DFT results

GGA-PBEsol gives the (101) facet of tetragonal Cu$_{2}$I$_{4}$Zn in No. 121 (10.6 Å film) a surface ionization energy of 5.2 eV.

CHGNet 0.3.0 (machine-learned potential) predicts that TiFe2Co2Au in Imm2 (+2% biaxial strain in the (001) plane) has an energy relative to the unstrained cell of 3.218 meV/atom and a mean in-plane stress, positive in tension of 2.088 GPa.

PBEsol+D3(BJ) predicts that hexagonal AsBCa$_{3}$O$_{3}$ in No. 194 has a mean electronic relative permittivity of 5.321, a long-wavelength refractive index (mean over directions) of 2.307 and a birefringence (extraordinary less ordinary index) of -0.145.

r²SCAN gives the (010) surface of ScTi2Sn in Cmcm (ending in Sc over Sn) a surface energy of 0.8 J/m2.

r2SCAN+rVV10 gives a-GeO$_{2}$-Ta$_{2}$O$_{5}$-ZrO$_{2}$-TeO$_{2}$ (molar ratio 69.8:18.3:5.9:5.9) (remark: a learned potential made the glass) a mean Born charge (Ge) of 3.68 e, a mean Born charge (O) of -2.03 e, a mean Born charge (Ta) of 5.68 e, a mean Born charge (Te) of 3.91 e and a mean Born charge (Zr) of 5.11 e.

r²SCAN gives orthorhombic C$_{6}$Mn$_{21}$Ta$_{2}$ in No. 42 a states at the Fermi level of 0.50 per eV per atom.

r2SCAN+rVV10 gives Pm-3n W(100) on I222 Ag2BaSnS4(001) (remark: this method failed a lab check: work of separation) a work of separation of 2.53 J/m².

r²SCAN gives Mg3PdAg2 in P4/mmm a colour CIELAB (L*) of 87, a colour CIELAB (a*) of 2, a colour CIELAB (b*) of 0.00 and a colour CIELAB (C*) of 2.

r²SCAN predicts that rhombohedral Hg$_{3}$Mg$_{4}$Se$_{3}$Te$_{4}$ in No. 160 has a density of 5.481 g/cm³, a mean distance to the nearest neighbour of 2.706 Å, a lattice constant a of 4.460 Å, a lattice constant c of 76.29 Å and a mean distance from the Mg site to its 4 nearest neighbours of 2.699 Å.

r2SCAN+rVV10 with HSE06 band edges gives F-43m InAs(100) on Amm2 BaTiO3(100) a valence offset (film less substrate) of 3.09 eV.

r²SCAN gives monoclinic CuGa$_{3}$Zn in No. 12 an electrons per atom (filled shells, Cu 3d) of 9.7, a band centre from the Fermi level (filled shells, Cu 3d) of -3.90 eV, an electrons per atom (filled shells, Zn 3d) of 10, a band centre from the Fermi level (filled shells, Zn 3d) of -7.66 eV, an electrons per atom (filled shells, Ga 4s) of 1.2 and a band centre from the Fermi level (filled shells, Ga 4s) of -6.11 eV.

r2SCAN shifted to the HSE06 gap gives monoclinic Bi$_{5}$LaO$_{9}$ in No. 8 a refractive index at 589 nm (at 3° from a) of 2.43, a refractive index at 589 nm (nearly perpendicular to the ab plane) of 2.50 and a refractive index at 589 nm (along b) of 2.52.

r²SCAN gives Ca2Pt6AsP in Pmmn a volume of 19 Å³/atom.

GGA-PBEsol predicts that orthorhombic H$_{3}$Mo$_{2}$Re$_{2}$ in No. 55 has a density of 14.51 g/cm³, an energy above competing phases of 10 meV/atom and a states at Fermi level of 0.33 per eV per atom.

r²SCAN gives orthorhombic S$_{2}$Si in No. 24 a distance to the next valence band of 0.05 eV.

HSE gives InGa3Al4P8 in R3m a formation energy of -0.6 eV/atom.

PBEsol+D3 gives chalcopyrite AgAlS$_{2}$ a volume of 20 Å³/atom. Measurements on AgAlS2 (I-42d) find a volume of 20.80 Å³/atom (diffraction).

r2SCAN+SOC predicts that orthorhombic PbTa$_{7}$W$_{8}$ in No. 38 (middle pair) (remark: doubtful: it includes the strain energy of another functional's geometry) has an interaction energy of the pair (negative for attraction) of -0.034 eV.

r2SCAN+rVV10 gives monoclinic FeKSe$_{2}$ in No. 15 (at 300 K) a cubic forces at classical thermal displacements percent of harmonic of 23, a four phonon percent of heat carrying phonons scattering of 18 and a tunnelling percent of conductivity of 9.

r²SCAN gives rhombohedral Ga$_{17}$In$_{2}$ in No. 166 an interband ε2 (3 eV) of 7.4 and an interband ε2 (5 eV) of 1.7.

r²SCAN predicts that monoclinic Ba$_{2}$O$_{5}$Y$_{2}$ in No. 12 has a rms displacement along one axis at 0 K (Ba) of 0.036 Å, a rms displacement along one axis at 0 K (Y) of 0.035 Å and a rms displacement along one axis at 0 K (O) of 0.061 Å.

GGA-PBEsol gives tetragonal BeN$_{2}$Pb in No. 122 a formation energy of 0.0 eV/atom.

HSE gives neutral H in an interstitial position in hexagonal Co$_{6}$Si$_{4}$Zr in No. 187 (33-atom cell, from the pure elements) (remark: doubtful: it includes the strain energy of another functional's geometry) a formation energy of 0.6 eV.

HSE predicts that orthorhombic Ac$_{4}$LiO$_{8}$Pt in No. 65 has a sizes of the largest moments within atomic spheres (Pt) of 0.44 μB.